Calculated properties

compound, space group, system, method, remark, result, expt.
tetragonal AlCo4Ti5, "P4/mmm, no. 123", -, MACE-MPA-0 (machine-learned potential), -, Voigt–Reuss–Hill shear modulus 49.34 GPa; Young's modulus E in the Hill approximation 133.7 GPa; C11 210.2 GPa; C12 104.8 GPa; C13 135.2 GPa; C33 214.5 GPa, -
trigonal Hf2N2S, "P-3m1, no. 164", -, DFT-r2SCAN, -, energy above the convex hull 15 meV/atom; atomization energy per atom 7.03 eV/atom; calculated density 9.73 g cm⁻³; formation energy per atom including spin-orbit coupling -1.976 eV/atom, -
Cu2HgSiTe3S, Cm, electrons, r2SCAN + spin-orbit coupling, "The undoped crystal's own electrons and holes change the coefficient by 10 μV/K or more up to 10¹⁹ per cm³ at 600 K and up to 10¹⁹ at 900 K, and the second set's often at heavier doping and lower temperature too. Those values hang on the gap, and on giving electrons and holes the same relaxation time. r2SCAN usually makes a gap too narrow. HSE06 gives these bands a gap of 0.70 eV", Seebeck coefficient α for a doping density of 1e+18/cm³ at 600 K -121 μV/K; Seebeck coefficient α for a doping density of 1e+19/cm³ at 600 K -190 μV/K; Seebeck coefficient α for a doping density of 1e+20/cm³ at 600 K -90 μV/K, -
tetragonal Pd4As, "P-421c, no. 114", -, DFT-r2SCAN, -, absorptive part of the interband relative permittivity at 3 eV 10; absorptive part of the interband relative permittivity at 5 eV 6.9, -
trigonal PtKO6I, "P312, no. 149", -, r2SCAN+D3(BJ), doubtful, reciprocal of the direction-averaged inverse hole effective mass 8.493 m_0, -
SrRu2Zn2B, P4/mmm, -, DFT-r2SCAN, -, ⟨q_Bader⟩(Sr) 1.38 e; ⟨q_Bader⟩(Ru) -0.40 e; ⟨q_Bader⟩(Zn) -0.08 e; ⟨q_Bader⟩(B) -0.41 e, -
tetragonal GaRu4Zr3, "P4/mmm, no. 123", -, DFT-r2SCAN, -, net magnetic moment μ 0.00 μB/atom, -
orthorhombic Zn11Hf3, "Immm, no. 71", -, DFT-r2SCAN, -, Hf 5d projected DOS at the Fermi level (states/eV per Hf atom) 1.22; Zn 3d projected DOS at the Fermi level (states/eV per Zn atom) 0.014, -
alumotantite (aluminum orthotantalate), -, V_Al center, r2SCAN with HSE06 band edges, -, transition level ε(3+/0) measured from the VBM 0.86 eV; transition level ε(3+/0) measured down from the CBM 4.10 eV, -
rhombohedral GaIn4NSb4, "R3m, no. 160", -, DFT-PBEsol, -, min. optical phonon freq. at Γ (imag. as negative) 23.68 cm⁻¹, -
W/InGaAs2(110) contact, -, -, r2SCAN with HSE06 band edges, this method failed a lab check: a barrier's change between two contacts on one III–V crystal; this method failed a lab check: a barrier's change between two nitrides or other such compounds on Si or Ge, p-type barrier height 0.79 eV, -
beta-plumbic oxide, "P42/mnm, no. 136", under biaxial strain of +2.4% in the (100) plane, vdW-DF3-opt1, -, volume 14.5 Å³/atom, unstrained PbO2 (P42/mnm): volume 13.88 Å³/atom (diffraction)
orthorhombic TaCuRb2Se4, "Fddd, no. 70", -, HSE06 with spin-orbit coupling, -, "E_g,dir − E_g (HSE06+SOC) 0.17 eV; HSE06 band gap reduction due to spin-orbit coupling 0.06 eV", -
Y2MgGeC, P4/mmm, -, DFT-r2SCAN, -, bare intraband plasma frequency ħω_p 1.81 eV; lowest bare plasma energy over all polarisations 1.75 eV; lowest volume plasmon energy E_p 14.35 eV; solar energy absorption of an opaque layer 55 %; daylight transmission at 10 nm thickness 25 %; width of the hyperbolic frequency range 0.00 eV, -
LaPt5/GaAs(110) contact, -, -, DFT-r2SCAN, -, specific interface energy γ_i 0.50 J/m^2, -
rhombohedral Sr6ScAlB6O18, "R-3, no. 148", -, DFT-r2SCAN, -, energy above the convex hull 0.0 meV/atom; atomization energy per atom 6.48 eV/atom; calculated density 4.19 g cm⁻³, -
rhombohedral HfMnMg2O6, "R3, no. 146", -, r2SCAN+U, -, "conduction-band density-of-states effective mass 4.7 m_0; effective density of states at the conduction band edge at 300 K 2.6e+20 per cm³; energy separation to the next conduction band of the same spin 0.00 eV; separation between the spin-up and spin-down conduction band minima 1.10 eV; hole eff. mass 4.0 m_0; m*_DOS,h 3.4 m_0", -
Mo3Pt2Cu3, P-4m2, -, DFT-r2SCAN, -, unit cell dimension a 3.888 Å; lattice parameter c 7.454 Å; calculated density 12.80 g cm⁻³; ⟨d_NN⟩ 2.680 Å, -
rhombohedral KB2NbO6, "R-3, no. 148", -, DFT-PBEsol, -, volume 12.6 Å³/atom, -
trigonal Mo2InCsO8, "P-3m1, no. 164", keeping the RbInMo2O8 lattice, DFT-HSE06, -, min. optical phonon freq. at Γ (imag. as negative) -38.40 cm⁻¹, -
film of Sn(100) on caesium chloride-structured RuSi(110), -, -, r2SCAN+rVV10, -, work of separation 1.71 J/m^2; work of adhesion (capped at twice the metal surface energy) 1.19 J/m^2; wetting angle 0 deg; interlayer distance at the interface 2.61 Å, -
monoclinic La3AsO3, "C2/m, no. 12", -, DFT-r2SCAN, -, energy above the convex hull 26 meV/atom; atomization energy per atom 6.44 eV/atom; calculated density 6.06 g cm⁻³, -
monoclinic Ti2Ca3Si4O14, "C2/c, no. 15", -, r2SCAN+U, -, effective valence band density of states (300 K) 3.8e+20 per cm³; ΔE to next VB (same spin) 0.08 eV; depth of the opposite-spin valence-band top below the VBM 2.76 eV, -
"a-In2O3–SnO2 (85.2 mol% In2O3, 14.8 mol% SnO2)", -, -, r2SCAN+rVV10, a learned potential made the glass; this method failed its lab check; its conductivities tend to be low, k_AF (T = 600 K) 0.918 W m⁻¹ K⁻¹, -
tetragonal BiZr2Ca2Sb, "P4mm, no. 99", -, r2SCAN+rVV10, -, perceptual lightness L* 66; CIELAB a* 0.00; b* coordinate in CIELAB colour space -5; C* value in CIELAB color space 5, -
hexagonal GaCu6Pd, "P-6m2, no. 187", -, DFT-r2SCAN, -, "unscreened plasma frequency 6.17 eV; √⟨v_F²⟩ 8.12 ×10⁵ m/s; figure of merit ρ_0λ 11.0 ×10⁻¹⁶ Ω m²; smallest intraband plasma frequency 5.88 eV; ω_p,max 6.70 eV; product of resistivity and electron mean free path along the most favourable axis 9.94 ×10⁻¹⁶ Ω m²", -
CsRbCdPb, P21/m, -, r2SCAN shifted to the HSE06 gap + spin-orbit coupling, -, refractive index n_b at 589 nm 3.43; refractive index at 589 nm for light polarized at 47° to a 3.70; n at 589 nm along the indicatrix axis 30° from the crystallographic c axis 2.47, -
orthorhombic Ca2Sr2AsS2Cl, "Imm2, no. 44", -, PET-MAD-S 1.6 (machine-learned potential), -, min. optical phonon freq. at Γ (imag. as negative) 85.35 cm⁻¹, -
zinc metagermanate ilmenite, -, "V_O^{0} center, oxygen-rich environment", DFT-r2SCAN, -, E_form 4.87 eV, -
hexagonal SnAu2Ba2As, "P-6m2, no. 187", -, DFT-PBEsol, -, (ρλ)_c 131.2 10⁻¹⁶ Ω m², -
Ti3Te5, P-1, -, r2SCAN+rVV10, -, d_NN(Ti–Te) 2.72 Å, -
monoclinic Ca2CuP2O8, "C2/m, no. 12", -, DFT-r2SCAN, -, calculated density 3.33 g cm⁻³, -